Calculations on Th6AsP2S3 (space group C2/m, No. 12) with DFT-r2SCAN yield a cell volume per atom of 24.7 A^3/atom. With DFT-r2SCAN, we obtain for TiNbVZn (space group P4mm, No. 99) a Re(ε) at 633 nm of 0.91 and a dielectric loss factor ε″ at 633 nm wavelength of 23. Calculations on NiRhF6 (space group R-3, No. 148) with r2SCAN+U yield a μ_Ni of 1.76 μB, a μ_Rh of 0.60 μB and a μ_F of 0.07 μB. With HSE06+SOC, we obtain for n-type carriers in Mg3TeO6 (space group R-3, No. 148) a Seebeck coefficient (1e+18 cm⁻³ doping, 900 K) of -530 μV K⁻¹, a Seebeck coefficient (1e+19 cm⁻³ doping, 900 K) of -333 μV K⁻¹ and a Seebeck coefficient (1e+20 cm⁻³ doping, 900 K) of -152 μV K⁻¹. With r2SCAN+U, we obtain for Suzuki-type Na6FeCl8 a calculated VBM–CBM gap of 3.30 eV. Calculations on InAsO4 (space group Pnma, No. 62) with DFT-r2SCAN yield an electron effective mass along a of 0.31 m_e, an electron effective mass along c of 0.34 m_e and a m_e* along b of 0.37 m_e. With r2SCAN, quasi-harmonic to first order, we obtain for Hf3ZrNb2Al2 (space group Pmmm, No. 47) a r²SCAN orientation-averaged coefficient of linear thermal expansion at 300 K of 5.4 ×10⁻⁶ K⁻¹, a r2SCAN average linear TEC in the range 300–1000 K of 5.6 ×10⁻⁶ K⁻¹, a Grüneisen γ (300 K, r²SCAN) of 0.96 and an α_V B_T (300 K, r²SCAN) of 1.97 MPa/K. With DFT-r2SCAN, we obtain for Ba7Sr5W4N16 (space group P21, No. 4) an average Bader charge of Ba of 1.43 e, an average Bader charge of Sr of 1.50 e, an average Bader charge of W of 2.26 e and an average Bader charge of N of -1.66 e. With DFT-r2SCAN, we obtain for the (100) surface plane of SrHo2S4 (space group Pnma, No. 62) (top layer Sr, then S, from the bulk band edges) (remark: 4f levels left out) a surface electron affinity of 2.68 eV. Calculations on Ca2Ag5Al5 (space group Pmmm, No. 47) with DFT-r2SCAN yield a single-crystal elastic constant C11 of 178 GPa, a single-crystal elastic constant C12 of 43.9 GPa, a single-crystal elastic constant C13 of 50.9 GPa, a single-crystal elastic constant C22 of 142 GPa, a single-crystal elastic constant C23 of 45.2 GPa and a single-crystal elastic constant C33 of 131 GPa. With DFT-r2SCAN, we obtain for K2Zn(NH2)4 (space group P21/c) a cell volume per atom of 10.8 A^3/atom. Calculations on Mg6GaAl (space group P4/mmm) with LAK yield a heat of formation of -0.01 eV per atom. With DFT-r2SCAN, we obtain for Sr4SnN4 (space group P-1, No. 2) a K/G of 2.20, a compressional wave velocity of 4.88 km s⁻¹, a transverse sound velocity of 2.60 km s⁻¹, an average sound speed v_avg of 2.90 km s⁻¹, a Debye temperature (Θ_D) of 322 K and a minimum lattice thermal conductivity of 0.78 W/m-K. Calculations on Y3Zn4Al2 (space group C2/m) with DFT-r2SCAN yield a width of the hyperbolic region of 0.00 eV and a mean imaginary part of the interband dielectric function from 800 to 2500 nm of 29. Calculations on Te-Se-Ge glass (30 at.% Se and 10 at.% Ge, balance Te) with r2SCAN+rVV10 (remark: a learned potential made the glass; this method failed its lab check; its conductivities tend to be low) yield a harmonic (Allen-Feldman) thermal conductivity at 100 K of 0.124 W/m-K, a harmonic (Allen-Feldman) thermal conductivity at 150 K of 0.128 W/m-K, a harmonic (Allen-Feldman) thermal conductivity at 200 K of 0.130 W/m-K, a harmonic (Allen-Feldman) thermal conductivity at 250 K of 0.131 W/m-K, a harmonic (Allen-Feldman) thermal conductivity at 400 K of 0.132 W/m-K and a harmonic (Allen-Feldman) thermal conductivity at 500 K of 0.132 W/m-K. Calculations on AuAsSe (space group Cm, No. 8) with r2SCAN+rVV10 yield a d_NN(As–Se) of 2.41 Å and a d_NN(Au–As) of 2.51 Å. Calculations on HfNi2ZnSb2 (space group I-42d, No. 122) with DFT-r2SCAN yield a d_NN(Hf–Ni) of 2.59 Å, a d_NN(Ni–Sb) of 2.59 Å and a d_NN(Ni–Zn) of 2.61 Å. Calculations on LiSn(NH2)3 (space group P21/c, No. 14) with r2SCAN+rVV10 yield a number of 5s electrons per tin atom in filled states of 1.5, a centre of gravity of the occupied Sn 5s states with respect to the top of the valence band of -4.71 eV, a number of 5p electrons per tin atom in filled states of 1.6, a centre of gravity of the occupied Sn 5p states with respect to the top of the valence band of -1.90 eV, a number of 2p electrons per nitrogen atom in filled states of 4.4 and a centre of gravity of the occupied N 2p states with respect to the top of the valence band of -4.01 eV. With optB86b-vdW, we obtain for BaPt3Zn2 (space group P6/mmm, No. 191) a net magnetic moment μ of 0.00 μB per atom. Calculations on ScRhP (space group Pnma) with DFT-r2SCAN yield a L* (CIELAB colour) of 73, an a* (CIELAB colour) of 3, a b* of -2 and a C* value in CIELAB color space of 4. Experimentally, GaN (F-43m) at ambient pressure has a highest zone-centre phonon of 552 cm⁻¹. With Tersoff (force field), we obtain for zinc-blende GaN (space group F-43m, No. 216) (P = 4 GPa) (remark: without LO-TO splitting) a highest-frequency Γ mode without LO–TO splitting of 809 1/cm. Calculations on Lu5Ge3 (space group P63/mcm, No. 193) with DFT-r2SCAN yield a bulk elastic modulus of 84 GPa. Calculations on La3Pt2Si3 (space group Cmcm) with DFT-r2SCAN yield a heat of formation of -1.13 eV per atom. Calculations on SrB4Se7 (space group Pmn21, No. 31) with DFT-r2SCAN yield an energy above the ground-state hull of 40 meV/atom, a cohesive energy E_c of 4.22 eV per atom and a mass per unit volume of 4.89 g/cm^3. Calculations on Ca2YIn2 (space group Pnma) with DFT-r2SCAN yield a density of states at the Fermi level of 0.55 per eV per atom. With DFT-r2SCAN, we obtain for W5Mo (space group Cmmm, No. 65) a ρλ figure of merit along the worst transport axis of 9.36 ×10⁻¹⁶ Ω m². With DD-RSH-CAM, we obtain for K on Ba's site in BaSb2O6 (space group P-31m) a charge-state transition level (0/+) referenced to the VBM of 1.91 eV, a charge-state transition level (0/+) under the CBM of 4.89 eV, a charge-state transition level (−/0) referenced to the VBM of 2.39 eV and a charge-state transition level (−/0) under the CBM of 4.41 eV. Calculations on Ce4UO10 (space group I4/m, No. 87) with r2SCAN+U yield a ρλ figure of merit along the worst transport axis of 126 ×10⁻¹⁶ Ω m² and a spin polarization of the current of 100 %. With r2SCAN+U, we obtain for α-Cu(IO3)2 a cell volume per atom of 14.7 A^3/atom. With r2SCAN shifted to the HSE06 gap+SOC, we obtain for Bi2SnS4 (space group C2/m, No. 12) a calculated absorption edge offset above E_g of 0.29 eV, a direct optical absorption onset E_onset at 10 μm⁻¹ of 1.38 eV, an α_direct at λ = 589 nm of 20 per μm and a photovoltaic efficiency limit of a 0.5 μm film from direct optical transitions of 6.5 %. Calculations on Ca2Fe6P5 (space group I4/mmm, No. 139) with DFT-r2SCAN yield an average Bader charge of Ca of 1.45 e, an average Bader charge of Fe of 0.47 e and an average Bader charge of P of -1.14 e. With DFT-HSE06, we obtain for Sr6BiO8 (space group Fm-3m) a maximum absolute site-projected moment within O spheres of 0.12 μB and a maximum absolute site-projected moment within Bi spheres of 0.12 μB.